Computed values

Experimentally, WB (I41/amd) has a bulk modulus of 381 GPa (powder, radial X-ray diffraction in a diamond anvil cell to 36 GPa). r2SCAN0 gives α-WB (I41/amd) a bulk modulus of 386 GPa. r2SCAN predicts that Sc₂VRu₅B₂ (P4/mbm) has a bulk modulus of 239 GPa. r2SCAN gives zircon-type tantalum borate a bulk modulus of 299 GPa. r2SCAN gives Sc₂Se₃ (scandium(III) selenide) (Immm) a bulk modulus of 52 GPa.